What is the electron affinity of nitrogen? It is zero or negative, since the atom doesn't bind an extra electron. Oxygen's electron affinity is 1.46 eV. What is the electron affinity of fluorine? It is 3.40 eV. The electron affinity of neon is not positive, as its atom forms no stable anion. What is the electron affinity of sodium? It is 0.55 eV. The electron affinity of magnesium is not positive, as its atom forms no stable anion.